Computed values

Compound & Space group & Case & Method & Remark & Result & lab value \\
\hline
Pb$_{7}$S$_{2}$Se$_{2}$Te$_{3}$ & #12 & - & r2SCAN & - & formation energy -0.6 eV/atom & - \\
SbSe$_{3}$Tl$_{2}$ & #12 & - & r2SCAN+rVV10 & - & interband imaginary permittivity ε″ at 3 eV 24; interband imaginary permittivity ε″ at 5 eV 4.9 & - \\
Mo$_{3}$C$_{2}$H & #194 & compare: mixture & BEEF-vdW & - & E$_{f}$ (BEEF-vdW) -0.045 eV/atom; BEEF-vdW ensemble standard deviation of the formation energy 0.117 eV/atom; uncertainty in the energy above the competing-phase mixture 29 meV atom⁻¹; ensemble fraction with E < E(competing-phase mixture) 0.00 % & - \\
Ni$_{7}$O$_{24}$P$_{6}$Tl$_{4}$ & #8 & - & r2SCAN+U & - & net magnetization 0.0 μB per atom & - \\
Ba4Cl3FAt4 & I-42m & - & PET-MAD-S 1.6+D3(BJ) (machine-learned potential) & - & lowest Γ-point phonon frequency excluding acoustic modes (imaginary reported as negative) 31.34 1/cm & - \\
CGePt$_{2}$Zr$_{2}$ & #160 & - & PBEsol & - & effective mass of electrons 0.14 m₀ & - \\
Pd2Ag3 & Immm & - & r2SCAN+rVV10 & - & crystal density 11.18 g/cc; decomposition energy ΔE$_{d}$ (compound minus competing phases) 16 meV atom⁻¹; cohesive energy 3.74 eV/atom; N(E$_{F}$) 0.32 per eV per atom & - \\
MgP$_{4}$ & #14 & at 5 GPa & r2SCAN & - & lowest Γ-point phonon frequency excluding acoustic modes (imaginary reported as negative) 137.7 1/cm; lattice thermal conductivity (κ$_{xx}$ + κ$_{yy}$ + κ$_{zz}$)/3 at 300 K 11.99 W m-1 K-1; average κ$_{L}$ at 300 K (isotopically pure) 12.14 W m-1 K-1 & - \\
CdGaSbTe & #160 & at 300 K & r2SCAN+rVV10 & - & median mean free path of heat-carrying phonons 53 nm; median speed of heat-carrying phonons 1.8 km s⁻¹; median phonon lifetime (heat-carrying modes) 31 ps & - \\
spinel Na$_{2}$O$_{4}$W & - & - & r2SCAN & without LO-TO splitting & ω$_{max}$(Γ) 942 1/cm & highest zone-centre phonon = 925 cm⁻¹ (cubic spinel, powder, 300 K, Raman spectroscopy) \\
O$_{3}$RuSr & #8 & - & r2SCAN & - & per-atom electron population of the occupied Ru(4d) states 6.0; centroid of the occupied Ru 4d PDOS (E$_{VBM}$ = 0) -4.19 eV; per-atom electron population of the occupied O(2p) states 5.0; centroid of the occupied O 2p PDOS (E$_{VBM}$ = 0) -4.36 eV & - \\
Mn2ZnC & R3m & - & r2SCAN & - & plasma frequency ω$_{p}$ 3.35 eV; √⟨v_F²⟩ 3.99 ×10⁵ m/s; interconnect figure of merit ρλ 18.5 ×10⁻¹⁶ Ω m²; min. plasma freq. 2.47 eV; maximum plasma frequency 3.71 eV; ρλ product along the best axis 15.4 ×10⁻¹⁶ Ω m² & - \\